Simulation summary

Li3P11 [R3]; hybrid DFT (HSE06); calculated Eg^dir: 2.63 eV
Tm2O3 [Ia-3]; hybrid DFT (HSE06) (remark: 4f levels left out); calculated Eg^dir: 5.65 eV [measured: band gap 5.4 eV (optical edge)]